| Formula | Symmetry | Case | Theory | Remark | Result | measured |
|---|---|---|---|---|---|---|
| SrZrN2 | I-42d | - | MACE-MPA-0 (machine-learned potential) | - | volume 17.8 Å³/atom | - |
| Zn12Cu5Sc2 | R-3m | - | r2SCAN | - | wavelength (dip in reflectance) 450 nm; reflectance (dip in reflectance) 39 % | - |
| Sc3PdO | Cmcm | - | r2SCAN | - | field gradient Vzz (O) 1.66 ×10²¹ V/m²; field gradient's asymmetry (O) 0.22; quadrupole coupling size (O) 1.03 MHz; highest NQR line (O) 0.306 MHz | - |
| In4Au2La3 | C2/m | - | r2SCAN | - | colour CIELAB (L*) 79; colour CIELAB (a*) 0.00; colour CIELAB (b*) 3; colour CIELAB (C*) 3 | - |
| C13H9ClO4 | P2_1 | - | r²SCAN+rVV10 | - | formation energy -0.25 eV/atom | - |
| Sc4B | P-6m2 | - | r2SCAN | - | volume 20.2 Å³/atom | - |
| rocksalt strontium oxide | - | - | HSE06 | - | volume 17.1 Å³/atom | volume 14.99 Å³/atom (diffraction) |
| Cr5AlS8 | F-43m | - | r2SCAN | - | magnetisation 0.78 T | - |
| Sn8Ba13Si6As22 | I-42m | P dopant on a Si site, Wyckoff 4d, x = 0, y = 0.5, z = 0.25 | r²SCAN+rVV10 with HSE06 band edges | further charges may be stable | transition level above valence band (+1/-1) 1.06 eV; transition level below conduction band (+1/-1) 0.11 eV | - |
| Al2ZrSc | Pmmm | - | r2SCAN | - | formation energy -0.47 eV/atom | - |
| calcium orthogermanate | Imma | - | r2SCAN | - | calculated band gap 3.81 eV | - |
| chalcopyrite cadmium silicon phosphide | - | calculated at 300 K | r2SCAN | - | lattice thermal conductivity 13 W/(m K); isotopically pure lattice thermal conductivity 13 W/(m K); lattice thermal conductivity in 100 nm grains 3.8 W/(m K); lattice thermal diffusivity 7.7 mm²/s; isochoric heat capacity 1.66 MJ/(m³ K); heat capacity weighted anharmonic linewidth percent of frequency 0.82 | thermal conductivity 13.6 W/(m K) (295 K) |
| Mn2Tm | P6_3/mmc | - | r2SCAN | - | volume 19.2 Å³/atom | - |
| Ga2Y5Sb2 | Cmce | - | r²SCAN+rVV10 | - | net spin moment (with spin-orbit coupling) 0.96 μB per formula unit | - |
| melt-quenched amorphous SnO2-GeO2-ZrO2 (21 mol% GeO2 and 6 mol% ZrO2, balance SnO2) | - | - | r²SCAN with HSE06's shift | a learned potential made the glass | refractive index at 633 nm 1.989 | - |
| Sc3Pt2 | P-3m1 | - | r2SCAN | metallic, and in good metals electrons carry most of the heat | electronic thermal conductivity by Wiedemann Franz at 300 K (PBEsol) 43 W/(m K); bulk over shear modulus 2.42; longitudinal sound speed 4.60 km/s; transverse sound speed 2.38 km/s; mean sound speed 2.66 km/s; Debye temperature 290 K; minimum lattice thermal conductivity 0.70 W/(m K) | - |
| MgPd6Ga8 | - | (10-11) film, about 12 Å thick (on the ordered crystal's own axes), with Al for the outermost Ga | r2SCAN | - | density of states within about 0.2 eV of the Fermi level 0.279 states/eV per atom | - |
| Cd2Hg2MgTe5 | I-4m2 | hole transport | r²SCAN + SOC | The undoped crystal's own electrons and holes change the coefficient by 10 μV/K or more up to 10¹⁸ per cm³ at 600 K and up to 10¹⁹ at 900 K, and the second set's often at heavier doping and lower temperature too. Those values, of which some even have their sign reversed, hang on the gap, and on giving electrons and holes the same relaxation time. r2SCAN usually makes a gap too narrow. HSE06 gives these bands a gap of 0.77 eV | Seebeck coefficient at 900 K (doping 1e+18 per cm³) -103 μV/K; Seebeck coefficient at 900 K (doping 1e+19 per cm³) 363 μV/K; Seebeck coefficient at 900 K (doping 1e+20 per cm³) 230 μV/K; Seebeck coefficient at 900 K (doping 1e+21 per cm³) 81 μV/K | - |
| ZrTi4Mn | C2/m | - | r2SCAN | - | elastic constant (C11) 225 GPa; elastic constant (C12) 86.3 GPa; elastic constant (C13) 81.2 GPa; elastic constant (C22) 211 GPa; elastic constant (C23) 73.2 GPa; elastic constant (C33) 212 GPa | - |
| Ag5Pd2Ca4 | P2/m | - | r2SCAN | - | elastic constant (C11) 95.6 GPa; elastic constant (C12) 40.1 GPa; elastic constant (C13) 40.1 GPa; elastic constant (C22) 68.1 GPa; elastic constant (C23) 46.7 GPa; elastic constant (C33) 80.0 GPa | - |
| TiHfTe4 | P2/m | - | r²SCAN-L | - | density of states within about 0.4 eV of the Fermi level 0.425 states/eV per atom | - |
| silica (100) [P4_32_12] with a molybdenum diselenide (0001) [P6_3/mmc] overlayer | - | - | r²SCAN+rVV10 with HSE06 band edges | - | valence offset (film less substrate) 2.97 eV; conduction offset (film less substrate) -3.22 eV | - |
| AsPO4 | P2_1/m | - | r²SCAN+rVV10 | - | field gradient Vzz (As) -26.3 ×10²¹ V/m²; field gradient's asymmetry (As) 0.24; quadrupole coupling size (As) 198 MHz; highest NQR line (As) 100 MHz; field gradient Vzz (P) -3.41 ×10²¹ V/m²; field gradient's asymmetry (P) 0.95 | - |
| VRh3 (111) [Pm-3m] grown on molybdenum disulfide (0001) [P6_3/mmc] | - | - | r²SCAN+rVV10 | this method failed a lab check: work of separation | work of separation 1.75 J/m² | - |
| AuCeSi | P-6m2 | - | r2SCAN | - | calculated band gap with spin-orbit coupling 0.00 eV | - |
| Sn3ZnSb4 | R3m | - | r²SCAN+rVV10 | - | states at Fermi level with spin-orbit coupling 0.17 per eV per atom | - |
| manganese borohydride | I4_1/acd | - | r2SCAN | - | bulk over shear modulus 2.07; longitudinal sound speed 5.61 km/s; transverse sound speed 3.04 km/s; mean sound speed 3.40 km/s; Debye temperature 505 K; minimum lattice thermal conductivity 1.6 W/(m K) | - |
| Ga2TeSe4 | I4/m | P dopant on a Se site | HSE06 | - | transition level above valence band (+1/0) 0.10 eV; transition level below conduction band (+1/0) 2.10 eV; transition level above valence band (0/-1) 0.39 eV; transition level below conduction band (0/-1) 1.81 eV | - |
| B5Bi2As2Sb | R3m | +1% biaxial strain in the (0001) plane | MACE-MPA-0 (machine-learned potential) | - | lowest optical phonon at the zone centre (negative if imaginary) 42.12 cm⁻¹ | - |
| potassium thioarsenate(001) surface | Pnma | terminated by half a plane of S, with 2 K, KS, 2 S, As, As, 2 S, KS, 2 K and 2 S beneath | r²SCAN+rVV10 | - | surface energy 0.32 J/m2 | - |
| Ni2La3Ge3 | Cmcm | - | r2SCAN | - | nearest neighbours (Ni–Ge) 2.44 Å; nearest neighbours (La–Ni) 3.00 Å; nearest neighbours (La–Ge) 3.05 Å | - |
| MnCoY2CSi2 | Cm | -3% strain along [001], no Poisson relaxation | PBEsol | - | density of states within about 0.2 eV of the Fermi level 0.422 states/eV per atom; energy relative to the unstrained cell 9.944 meV/atom; uniaxial stress, positive in tension -7.362 GPa | - |